| formula | space group | system | method | remark | result | experimental value |
|---|---|---|---|---|---|---|
| Cs3TbTm2Te6 | C2/m | - | r2SCAN+rVV10 | - | distance to the next valence band 0.00 eV | - |
| BiTaO4 | P2/c | - | HSE06 | - | computed band gap 3.87 eV | BiTaO4 (phase not stated): band gap 2.7 eV |
| CuGe2P3 | Imm2 | - | r²SCAN | - | volume 19.1 Å³/atom | - |
| Ag2BeSiSe4 | I-4 | Al-on-Be substitution | r2SCAN with HSE06 band edges | - | transition level above valence band (+1/0) 2.41 eV; transition level below conduction band (+1/0) 0.03 eV | - |
| hafnium diselenide | Pnma | - | HSE06 | - | lowest optical phonon at the zone centre (negative if imaginary) 27.07 cm⁻¹ | - |
| V4Zn2CN | P-3m1 | - | r²SCAN | - | states at the Fermi level per eV per atom of its element (V 3d) 0.74; states at the Fermi level per eV per atom of its element (Zn 3d) 0.014; states at the Fermi level per eV per atom of its element (C 2p) 0.027; states at the Fermi level per eV per atom of its element (N 2p) 0.034 | - |
| tin disulfide | Fd-3m | - | r2SCAN+D3(BJ) | without LO-TO splitting | highest zone-center phonon frequency 326 cm-1 | SnS2 (P-3m1): highest zone-centre phonon 339 cm⁻¹ (single crystal, room-temperature far-infrared reflectivity) |
| Li2Ti5Se8 | C2/m | - | r²SCAN | - | lead of parallel spins over the best other order -6 meV per magnetic atom | - |
| C15H15NO8 | P-1 | - | r2SCAN+rVV10 | - | mean Bader basin volume (C) 8.8 Å³; mean Bader basin volume (H) 5.9 Å³; mean Bader basin volume (O) 15.7 Å³; mean Bader basin volume (N) 7.4 Å³ | - |
| LaIrAu | P-6m2 | - | HSE06 | doubtful: it includes the strain energy of another functional's geometry | formation energy -0.47 eV/atom | - |
| TiGaBr6 | R-3 | - | PBEsol+DMFT | - | largest lasting moment of a d shell in the paramagnet 0.386 μB; largest instantaneous moment of a d shell 1.451 μB; mass enhancement of the quasiparticles 1.367 | - |
| Ir2CuO6 | P42/mnm | (100) surface, slab thickness = 6.7 Å | SOGGA | - | density of states within about 0.2 eV of the Fermi level 0.613 states/eV per atom | - |
| ScPd8Sb2 | Immm | - | r²SCAN | - | interband ε2 (0.5 eV) 66; interband ε2 (0.75 eV) 43; interband ε2 (1 eV) 32; interband ε2 (1.25 eV) 30; interband ε2 (1.5 eV) 29; interband ε2 (2 eV) 19 | - |
| Ac(100) (Fm-3m) deposited on AgIn5Se8(001) (P-42m) | - | - | r2SCAN+rVV10 | this method failed a lab check: work of separation | work of separation 3.01 J/m² | - |
| Cr2W3O12 | R-3 | - | r2SCAN+U | - | hole mass (in the ab plane) 48 m_e; hole mass (along c) 40 m_e | - |
| Ir2ZnSn | I4/mmm | - | r²SCAN | - | absorption of a small sphere in water (400 to 700 nm) 19 μm²/μm³; absorption of a small sphere in water (700 to 1350 nm) 7.3 μm²/μm³ | - |
| Ca4NTe2 | I4/mmm | - | r2SCAN+rVV10 | - | interband ε2 (0.5 eV) 19; interband ε2 (0.75 eV) 10; interband ε2 (1 eV) 3.4; interband ε2 (1.25 eV) 2.6; interband ε2 (1.5 eV) 1.3; interband ε2 (2 eV) 0.59 | - |
| copper(I) dicyanamide | Cmcm | - | LDA | - | volume 11.4 Å³/atom | - |
| NaNiFeF6 | P-31c | - | r2SCAN+U | - | shear modulus 24.3 GPa; Young's modulus 62.4 GPa; Poisson ratio 0.28; density 3.68 g/cm³; hydrostatic bulk modulus 41.3 GPa; universal anisotropy index 0.87 | - |
| Ag2HgSnS4 | I-42m | - | r2SCAN+rVV10 | - | hole mass (in the ab plane) 0.76 m_e; hole mass (along c) 0.79 m_e | - |
| AgPdGa | P-6m2 | - | LDA | - | density of states within about 0.2 eV of the Fermi level 0.342 states/eV per atom; mean Fermi velocity 8.878 10⁵ m/s | - |
| (In0.104Lu0.896)2O3 | Ia-3 | random-alloy phase | HSE06 | - | computed gap bowing 2.73 eV | - |
| Y5ZrIr6 | Cmmm | - | r²SCAN | - | interband ε2 (0.5 eV) 74; interband ε2 (0.75 eV) 61; interband ε2 (1 eV) 42; interband ε2 (1.25 eV) 28; interband ε2 (1.5 eV) 19; interband ε2 (2 eV) 11 | - |
| Sr2AgAl3 | Cm | - | r²SCAN | - | formation energy -0.28 eV/atom | - |
| Ce(NH3)6(BH4)3 | P21212 | - | r2SCAN+rVV10 | - | energy above hull 0.0 meV/atom; cohesive energy 3.45 eV/atom; density 1.51 g/cm³ | - |
| HfNbMo | Imma | - | r²SCAN | - | mean Bader basin volume (Hf) 16.2 Å³; mean Bader basin volume (Nb) 18.7 Å³; mean Bader basin volume (Mo) 21.5 Å³ | - |
| LuWO4 | I41/a | - | r2SCAN+U | - | electrons per atom (filled shells, Lu 5d) 1.1; band centre from the valence band top (filled shells, Lu 5d) -5.80 eV; electrons per atom (filled shells, Lu 4f) 14; band centre from the valence band top (filled shells, Lu 4f) -4.12 eV; electrons per atom (filled shells, W 5d) 3.3; band centre from the valence band top (filled shells, W 5d) -5.75 eV | - |
| Hf2Ta2CN3 | Pmmm | - | PBEsol | - | phonon-limited resistivity at 300 K 19.9 μΩ cm | - |
| Cmcm Pd3Te2(010) on P63/mmc Ru(10-10) | - | - | r2SCAN+rVV10 | - | work of separation 3.28 J/m²; shortest distance across 2.58 Å; contact potential 0.0207 eV | - |
| orthorhombic BaZn2As2 | - | - | BLYP | - | lattice constant a 10.461 Å; lattice constant b 4.372 Å; lattice constant c 11.178 Å | a = 10.01, b = 4.246, c = 10.91 Å (diffraction, on the paper's own axes) |
| C6H2N3O7Tl | P21/c | - | r2SCAN+rVV10 | - | field gradient Vzz (Tl) -5.82 ×10²¹ V/m²; field gradient's asymmetry (Tl) 0.70 | - |
| Sc3Rh5B2 | P4/mbm | - | r²SCAN | - | density 8.08 g/cm³; energy above competing phases -53 meV/atom; cohesive energy 6.11 eV/atom; states at Fermi level 0.36 per eV per atom | - |